| Element | Electron affinity (eV) |
|---|---|
| indium | 0.38 |
| boron | 0.28 |
| palladium | 0.56 |
| manganese | unbound |
| magnesium | unbound |
| rhodium | 1.14 |